Calculated properties

Within r2SCAN+rVV10, GaCdAgTe3 [Cm, No. 8] is found to have an energy of formation of -0.35 eV/atom.
Within r²SCAN, La2Ir3ZnSn4 [P-4m2] is found to have a states at Fermi level with spin-orbit coupling of 0.60 per eV per atom.
Within r2SCAN shifted to the HSE06 gap, USc3S6 [P2_1/m, No. 11] is found to have a refractive index at 589 nm (along b) of 2.78, a refractive index at 589 nm (nearly perpendicular to the ab plane) of 2.91 and a refractive index at 589 nm (at 4° from a) of 3.02.
Within r2SCAN+rVV10, HfAg3TlTe4 [P-43m, No. 215] is found to have an electron density of states mass of 1.4 m_e, an effective density of conduction states at 300 K of 4.2e+19 per cm³, a distance to the next conduction band of 0.46 eV, a hole mass of 0.70 m_e, a hole density of states mass of 2.1 m_e and an effective density of valence states at 300 K of 7.8e+19 per cm³.
Within r²SCAN, Sn3ZnAu4Ca2 [P-4m2, No. 115] is found to have an interband ε2 (0.5 eV) of 67, an interband ε2 (0.75 eV) of 39, an interband ε2 (1 eV) of 19, an interband ε2 (1.25 eV) of 17, an interband ε2 (1.5 eV) of 16 and an interband ε2 (2 eV) of 15.
Within r2SCAN+rVV10 shifted to the HSE06 gap, Ag2NaCl5 [Cmcm, No. 63] is found to have an onset of direct absorption at 10 per μm of 1.44 eV and an efficiency of an ideal solar cell 0.5 μm thick by direct absorption of 27.9 %.
Within r²SCAN, La2NiGa [P21/m] is found to have a mean interband ε2 from 800 to 2500 nm of 35.
Within r²SCAN, Sn3Ni2Ca2 [C2/m, No. 12] is found to have a states at the Fermi level per eV per atom of its element (Ca 3d) of 0.41, a states at the Fermi level per eV per atom of its element (Ni 3d) of 0.43, a states at the Fermi level per eV per atom of its element (Sn 5s) of 0.040 and a states at the Fermi level per eV per atom of its element (Sn 5p) of 0.34.
Yb2Co(SO4)2(TeO3)2 [P-1] was studied in r2SCAN+U, where its field gradient Vzz (S) equals 0.71 ×10²¹ V/m², its field gradient's asymmetry (S) equals 0.80, its quadrupole coupling size (S) equals 1.20 MHz and its highest NQR line (S) equals 0.659 MHz.
VSrCs2Cl6 [Fm-3m, No. 225] was studied in HSE, where its sizes of the largest moments within atomic spheres (V) equals 2.50 μB.
YAlO3 (yttrium monoaluminate) [Pmc2_1, No. 26] was studied in r²SCAN (remark: signs depend on the cell's orientation), where its ions' part of the Pockels coefficient (r33) equals 2.44 pm/V, its ions' part of the Pockels coefficient (r23) equals 1.50 pm/V, its ions' part of the Pockels coefficient (r13) equals 1.12 pm/V, its ions' part of the Pockels coefficient (r51) equals 0.70 pm/V and its ions' part of the Pockels coefficient (r42) equals 0.36 pm/V.
Within r²SCAN, Ca2LaPt3 [Cmmm] is found to have a plasma frequency of 4.67 eV, a rms Fermi velocity of 7.42 ×10⁵ m/s, a resistivity times mean free path of 17.5 ×10⁻¹⁶ Ω m², a lowest plasma frequency of 4.60 eV, a highest plasma frequency of 4.72 eV and a resistivity times mean free path along best axis of 17.3 ×10⁻¹⁶ Ω m².
Within r²SCAN, YbHCl [P4/nmm, No. 129] is found to have an electrons per atom (filled shells, Cl 3p) of 5.3 and a band centre from the valence band top (filled shells, Cl 3p) of -6.50 eV.
SnLiAsF6 [P3, No. 143] was studied in r2SCAN+rVV10, where its field gradient Vzz (Li) equals 0.082 ×10²¹ V/m², its field gradient's asymmetry (Li) equals 0.00, its quadrupole coupling size (Li) equals 0.079 MHz, its highest NQR line (Li) equals 0.040 MHz, its field gradient Vzz (Sn) equals -24.6 ×10²¹ V/m² and its field gradient's asymmetry (Sn) equals 0.00.
Within r²SCAN, wurtzite-stannite CdLi2GeS4 is found to have a volume of 21.3 Å³/atom. As measured, it has a volume of 21.10 Å³/atom (296 K, diffraction).
Within r2SCAN+rVV10, the NbIr(110) [P4/mmm]/GaSb(100) [F-43m] interface is found to have a shortest distance across of 2.57 Å.
CoCs2Se2 [Ibam, No. 72] was studied in r²SCAN, where its energy of formation equals -1.01 eV/atom.
LaTeF [P-6m2, No. 187] was studied in GGA-PBEsol, where its energy of formation equals -2.77 eV/atom.
Within r²SCAN, PdNiLa3 [P2_1/m, No. 11] is found to have an electrons per atom (filled shells, La 5d) of 2.2, a band centre from the Fermi level (filled shells, La 5d) of -1.59 eV, an electrons per atom (filled shells, La 4f) of 0.1, a band centre from the Fermi level (filled shells, La 4f) of -1.62 eV, an electrons per atom (filled shells, Ni 3d) of 8.9 and a band centre from the Fermi level (filled shells, Ni 3d) of -1.92 eV.
Within r²SCAN, Sn4AgMg3Sr2 [P-4m2, No. 115] is found to have a states at the Fermi level of 0.28 per eV per atom.
AgGaSnS4 [I-4] was studied in HSE06 with spin-orbit coupling where it matters, averaged at 300 K, over all directions, where its mean hole mass in HSE06 equals 1.98 mₑ.
Within r2SCAN+rVV10, Cu(111) deposited on HfC(110) is found to have a work of separation of 3.60 J/m², a work of adhesion (at most twice the metal's surface energy) of 3.60 J/m², a contact angle of 19.4 degrees and a spacing of 1.86 Å.
Within r²SCAN, FeN2 (iron pernitride) [Pnnm, No. 58] is found to have a mean on site force constant (Fe) of 301 N/m and a mean on site force constant (N) of 353 N/m.
A Cu antisite on the Sr site in CuSr2O2Br [R-3m, No. 166] (under the most favorable growth conditions for the defect) was studied in r2SCAN with HSE06 band edges, where its formation energy with Fermi level at valence band top (charge 0) equals 1.36 eV, its formation energy with Fermi level at valence band top (charge -1) equals 3.17 eV, its formation energy with Fermi level at valence band top (charge -2) equals 8.09 eV and its formation energy with Fermi level at valence band top (charge -3) equals 12.23 eV.